{"formula": "MnCu2Te2", "sg": "F-43m", "xc": "HSE", "calculated electronic band gap [eV]": 1.52}
{"formula": "AgYTe2", "sg": "C2/m", "xc": "HSE", "calculated electronic band gap [eV]": 1.63}
{"formula": "W3TaHf4Si4", "sg": "I-42m", "case": "(001) plane strained biaxially by -1.5%", "xc": "HISS", "calculated electronic band gap [eV]": 0.00}
{"formula": "B20 FeGe", "sg": "P213", "xc": "r²SCAN", "calculated electronic band gap [eV]": 0.00, "measured": "band gap 0 eV (a metal, no gap)"}
{"formula": "YScGaN3", "sg": "Imm2", "case": "on the lattice of YScInN3", "xc": "GGA-PBEsol", "calculated electronic band gap [eV]": 1.11}
{"formula": "AlLaLi2O4", "sg": "I-42m", "xc": "r²SCAN", "calculated electronic band gap [eV]": 5.30}
{"formula": "CsTl2MnCl5", "sg": "I4/mcm", "xc": "HSE", "calculated electronic band gap [eV]": 4.32}
{"formula": "Fe2Sr2P2N", "sg": "C2/m", "xc": "r²SCAN", "calculated electronic band gap [eV]": 0.46}